First-principles data

Formula & Symmetry & System & measured & Method & Remark & Result \\
\hline
KO4PbV & Pnma & - & - & r2SCAN & - & average volume per atom 16 Å³ per atom \\
RbNaTcCl6 & P-31c & - & - & r²SCAN+rVV10 & - & effective hole mass parallel to the ab plane 5.7 m_0; c-axis hole mass mh,c 7.8 m_0 \\
V5W2Cr & I4/mmm & - & - & r2SCAN & - & density of states within about 0.2 eV of the Fermi energy 1.097 states/eV per atom \\
BiLa3O3 & C2/m & at 600 K & - & r2SCAN & - & 50% thermal conductivity accumulation frequency 38 cm⁻¹; 90% thermal conductivity accumulation frequency 131 cm⁻¹ \\
AgCuF6Hg & P4_2nm & - & - & r2SCAN & - & Ag atomic magnetic moment μ(Ag) 0.27 μB; Cu atomic magnetic moment μ(Cu) 1.06 μB \\
BiGa2O5 & P4/nmm & - & - & r²SCAN+rVV10 & - & ρ 7.53 g/cc; formation energy with respect to competing phases 281 meV atom⁻¹; E_coh per atom 4.36 eV/atom; density of states at the Fermi energy 0.30 per eV per atom \\
AlAs2In & R3m & holes & - & r²SCAN + SOC & - & Seebeck coefficient S at T = 600 K and doping concentration 1e+18 cm⁻³ 531 μV/K; Seebeck coefficient S at T = 600 K and doping concentration 1e+19 cm⁻³ 340 μV/K; Seebeck coefficient S at T = 600 K and doping concentration 1e+20 cm⁻³ 182 μV/K; Seebeck coefficient S at T = 600 K and doping concentration 1e+21 cm⁻³ 72 μV/K \\
rhombohedral cobalt zirconium hexafluoride & R-3 & - & volume 15.07 Å³/atom (diffraction) & r²SCAN+U & - & average volume per atom 15 Å³ per atom \\
Cu2NiSc8 & C2/m & - & - & r2SCAN & metallic, and in good metals electrons carry most of the heat & B/G 2.06; longitudinal wave velocity 5.45 km/s; transverse wave speed cT 2.96 km/s; mean sound speed 3.30 km/s; Debye temp. 361 K; minimal lattice thermal conductivity (k_min) 0.86 W/m·K \\
F5GaGe & Immm & - & - & r2SCAN & - & electron effective mass m* 0.82 m_0 \\
GaLaOSe2 & Pca2_1 & (110) facet, outermost layer LaSe, subsurface Ga & - & r2SCAN & - & γ_surf 0.6 J m⁻² \\
CeCs2I6 & Fm-3m & - & - & PBEsol & - & G_VRH 4.95 GPa; aggregate Young's modulus Y (VRH) 12.90 GPa; C11 15.64 GPa; C12 8.51 GPa; C44 6.16 GPa \\